[PBEsol+DMFT] Ta3TiC4 (I4/mmm), (100) surface, 4.4 Å film: electronic specific heat coefficient Cel/T = 10.184 mJ/(mol K²)
[PBEsol+DMFT] hexagonal Nb3Ta4 (P6/mmm, No. 191): electronic specific heat coefficient Cel/T = 18.130 mJ/(mol K²)
[r2SCAN] CuGa2 with Ag on 3 of 7 Cu sites and Zn on 7 of 14 Ga sites (remark: it fails the test of stability): reaction volume change ΔV/V0 (elements → compound) = -3.21 %, formation energy = 0.00235 eV/atom, energy relative to competing phases = 0.067 eV/atom
[r2SCAN] Cr6Ni16Si7 G phase: energy above hull (E_hull) = 0.0 meV/atom, cohesive energy (E_coh) = 4.84 eV atom⁻¹, DOS at EF = 0.57 per eV per atom, bare linear specific-heat coefficient γb = 39.2 mJ/(mol K²), theoretical density = 7.16 g cm⁻³
[r2SCAN] triclinic Au6GaSi (P-1, No. 2): energy above hull (E_hull) = 102 meV/atom, cohesive energy (E_coh) = 3.47 eV atom⁻¹, DOS at EF = 0.34 per eV per atom, bare linear specific-heat coefficient γb = 6.32 mJ/(mol K²), theoretical density = 14.53 g cm⁻³, formation energy with SOC = 0.029 eV atom⁻¹
[r2SCAN] Rh4Ir5Pt (C2/m): energy above hull (E_hull) = 18 meV/atom, cohesive energy (E_coh) = 6.32 eV atom⁻¹, DOS at EF = 1.05 per eV per atom, bare linear specific-heat coefficient γb = 24.6 mJ/(mol K²), theoretical density = 18.45 g cm⁻³, formation energy with SOC = -0.029 eV atom⁻¹
[r2SCAN] tetragonal As4Ni3PdSr2 (P-4m2, No. 115): energy above hull (E_hull) = 23 meV/atom, cohesive energy (E_coh) = 4.05 eV atom⁻¹, DOS at EF = 0.59 per eV per atom, bare linear specific-heat coefficient γb = 13.9 mJ/(mol K²), theoretical density = 7.06 g cm⁻³
[r2SCAN] Sr3Al2O6 (I4/mmm): S_vib at 50 K = 9 J/(mol K), S_vib at 100 K = 46 J/(mol K), S_vib at 200 K = 134 J/(mol K), S_vib at 298 K = 211 J/(mol K), S_vib at 600 K = 378 J/(mol K), S_vib at 1000 K = 513 J/(mol K); vs measured: Sr3Al2O6 (Pa-3): standard entropy 255.38 J/(mol K) (298 K)
[r2SCAN] LiAgF5 (I-4): energy above hull (E_hull) = 7 meV/atom, cohesive energy (E_coh) = 2.89 eV atom⁻¹, DOS at EF = 0.07 per eV per atom, bare linear specific-heat coefficient γb = 1.19 mJ/(mol K²), theoretical density = 3.92 g cm⁻³
[r2SCAN+rVV10] rhombohedral BSe (R-3m, No. 166): S_vib at 50 K = 2.2 J/(mol K), S_vib at 100 K = 9.2 J/(mol K), S_vib at 200 K = 24.2 J/(mol K), S_vib at 298 K = 36.8 J/(mol K), S_vib at 600 K = 65.4 J/(mol K), S_vib at 1000 K = 89.4 J/(mol K)
[PBEsol+DMFT] tetragonal RuV7 (I4/mmm, No. 139), -4.5% uniaxial strain along [001]: electronic specific heat coefficient Cel/T = 21.488 mJ/(mol K²)
[PBEsol] tetragonal Mo3Ti (P4/mmm, No. 123): lowest optical-branch frequency at the BZ center (negative for an imaginary mode) = 152.9 cm⁻¹, directionally averaged linear coefficient of thermal expansion (CTE) at 300 K = 5.816 ×10⁻⁶ K⁻¹, thermodynamic Grüneisen parameter γth at 300 K = 1.582, Cp at 300 K = 94.40 J/(mol K), absolute entropy at 298.15 K = 110.72 J/(mol K)
[PBEsol+DMFT] RhNiSi2 (P4mm): electronic specific heat coefficient Cel/T = 2.876 mJ/(mol K²)
[PBEsol+DMFT] hexagonal NTi (P-62m, No. 189): electronic specific heat coefficient Cel/T = 5.704 mJ/(mol K²); vs measured: NTi (Fm-3m): Sommerfeld coefficient 2.5 mJ/(mol K²) (low-temperature specific heat)
[PBEsol] tetragonal AlN (P42/mnm, No. 136): lowest optical-branch frequency at the BZ center (negative for an imaginary mode) = 142.6 cm⁻¹, directionally averaged linear coefficient of thermal expansion (CTE) at 300 K = 2.867 ×10⁻⁶ K⁻¹, thermodynamic Grüneisen parameter γth at 300 K = 0.691, Cp at 300 K = 30.72 J/(mol K), absolute entropy at 298.15 K = 21.16 J/(mol K); vs measured: AlN (P63mc): linear thermal expansion coefficient 4.4 10⁻⁶/K (ceramic, approximate), standard entropy 20.2 J/(mol K) (298.15 K, evaluated compilation); AlN (wurtzite, P63mc): heat capacity 30.1 J/(mol K) (298 K)
[r2SCAN] Zr2RhSi (Pmc21): energy above hull (E_hull) = 82 meV/atom, cohesive energy (E_coh) = 6.26 eV atom⁻¹, DOS at EF = 0.80 per eV per atom, bare linear specific-heat coefficient γb = 7.48 mJ/(mol K²), theoretical density = 7.10 g cm⁻³